[DFT (r2SCAN)] La2NiRh3As4 in P-4m2: CIE L* = 71, CIELAB a* (+ red, − green) = 1, b* coordinate in CIELAB colour space = 1, CIE 1976 a,b chroma = 2
[DFT (r2SCAN)] Zr2TiPd4Sb4 in I-42m: formation enthalpy = -0.8 eV atom⁻¹
[DFT (r2SCAN)] Li5CuF8 in R-3m: Li–F nearest-neighbor distance = 1.81 Å, Cu–F nearest-neighbor distance = 1.89 Å
[DFT (r2SCAN)] ZnO0.036Se0.964 in P63mc, substitutionally disordered alloy: formation enthalpy = -0.9 eV atom⁻¹
[r²SCAN+U shifted to the HSE06 gap] Ba3Ti2VO8 in P-3m1: direct absorption onset at α = 1 μm⁻¹ = 3.20 eV, calculated E_onset − E_g = 0.24 eV, direct absorption onset at α = 10 μm⁻¹ = 3.31 eV, direct absorption coefficient at 589 nm = 0.00 per μm, ideal PCE at 0.5 μm absorber thickness (direct transitions only) = 2.7 %
[DFT (r2SCAN)] Sr2Au3Sn4Ge in P-4m2: DOS at E_F = 0.32 per eV per atom
[a fit to the RPA's screening (on r²SCAN's bands)] LuScO3 in R3c: range-separation parameter μ = 1.47 Å⁻¹
[r²SCAN shifted to the HSE06 gap] BaCuCmS3 in Cmcm: calculated E_onset − E_g = 0.57 eV, direct absorption onset at α = 10 μm⁻¹ = 3.41 eV, direct absorption coefficient at 589 nm = 0.00 per μm, ideal PCE at 0.5 μm absorber thickness (direct transitions only) = 6.7 %
[DFT (r2SCAN)] Rb3Sr2TaO6 in C2/m: electron effective mass m* = 0.58 m_e
[DFT (PBEsol)] (100)-oriented DyNi2Ge2 surface in I4/mmm, slab thickness = 4.0 Å: average distance from each atom to its closest neighbor = 2.378 Å, extent of the slab's atomic coordinates along the surface normal = 2.645 Å, minimum interatomic distance = 2.305 Å
[r²SCAN with HSE06 band edges] wurtzite GaP in P63mc, Ga vacancy (remark: further charges may be stable): (−2/+1) level relative to the valence band maximum = 0.76 eV, (−2/+1) level's depth below the conduction band minimum = 1.40 eV, (−3/−2) level relative to the valence band maximum = 1.21 eV, (−3/−2) level's depth below the conduction band minimum = 0.95 eV
[DFT (r2SCAN)] TlAsF6 in R-3, biaxial ε_∥ = -1.5%, (11-20) plane: c-axis lattice parameter = 7.412 Å, ρ = 5.499 g cm⁻³, average distance from each atom to its closest neighbor = 1.888 Å, minimum first-shell distance around As = 1.741 Å, maximum first-shell As–neighbour separation r_max = 1.743 Å, strain perpendicular to the (11-20) plane = 0.946 %; vs experiment: unstrained TlAsF6 (R-3): a = 7.508, c = 7.674 Å (single crystal, 200 K, single-crystal X-ray diffraction)
[r²SCAN+rVV10] Ge2Te3 in C2/c: sliding barrier ΔE_slide = 4.30 meV/Å^2, barrier height for layer gliding (at the higher-barrier gap where there are two) = 4.30 meV/Å^2
[r²SCAN with HSE06 band edges] Ta contact to AlSb(110) (remark: this method failed a lab check: a barrier's change between two contacts on one III–V crystal; this method failed a lab check: a barrier's change between two nitrides or other such compounds on Si or Ge): n-type SBH = 0.869 eV, p-type SBH = 0.702 eV
[DFT (r2SCAN)] Mn3Pt4Cu in Pmmm: formation enthalpy = -0.6 eV atom⁻¹
[r²SCAN+rVV10] needle-like SrHfSe3 in Pnma, (001) surface: γ_surf = 0.7 J/m²